DFT results

With HSE06 hybrid DFT, we obtain for rhombohedral Hg2Zn3SSe4 (R3m) (+1.2% (11-20) biaxial strain) a calculated E_g of 0.71 eV.
Calculations on orthorhombic SrZrSe3 (Pnma) with HSE06+D3 yield a calculated E_g of 0.61 eV.
Calculations on orthorhombic Zn2InPN4 (Pmn2_1) with HSE06 with spin-orbit coupling yield a calculated E_g of 2.86 eV.
Calculations on orthorhombic CoRh2TeO8 (Cmmm) with r²SCAN+U yield a calculated E_g of 0.00 eV.
Calculations on orthorhombic MoP2 (Cmc2_1) (-0.8% (001) biaxial strain) with HSE06 hybrid DFT yield a calculated E_g of 0.00 eV. In experiments on unstrained MoP2 (orthorhombic Cmc21), the band gap is 0 eV (metallic, no gap).
With HSE06 hybrid DFT, we obtain for orthorhombic TaFeAs (Pnma) a calculated E_g of 0.00 eV.
With r2SCAN meta-GGA, we obtain for tetragonal TiAuAl (I4mm) a calculated E_g of 0.00 eV.
Calculations on tetragonal NaAuF4 (I4/mcm) with HSE06 hybrid DFT yield a calculated E_g of 4.24 eV.
With HSE06 hybrid DFT, we obtain for orthorhombic AgCoPaO4 (Imma) a calculated E_g of 3.23 eV.
Calculations on K3Cu3P2 (R-3m) with HSE06 hybrid DFT yield a calculated E_g of 2.08 eV.
With r2SCAN meta-GGA, we obtain for orthorhombic Ca2BiSb2 (Immm) (+2.4% equibiaxial strain in (100), other strain components zero) a calculated E_g of 0.00 eV.
With HSE06 hybrid DFT, we obtain for monoclinic K2CdSnS3Se (Cm) a calculated E_g of 2.29 eV.
With HISS+SOC, we obtain for orthorhombic YC2 (Fmmm) a calculated E_g of 0.00 eV. When YC2 (CaC2 type (C11a), body-centred tetragonal, I4/mmm) is measured, the band gap is 0 eV (a metal, no gap).
Calculations on tetragonal Y2CoPt (P4/mmm) with HSE06 hybrid DFT yield a calculated E_g of 0.00 eV.
Calculations on tetragonal MgBi2 (I4_122) with HSE06 hybrid DFT yield a calculated E_g of 0.28 eV.
With HSE06 hybrid DFT, we obtain for Sc2O3 (Pbca) (+2.4% biaxial strain in the (100) plane) a calculated E_g of 5.69 eV. In the lab, unstrained Sc2O3 (Ia-3) shows a band gap of 6.0 eV (approximate).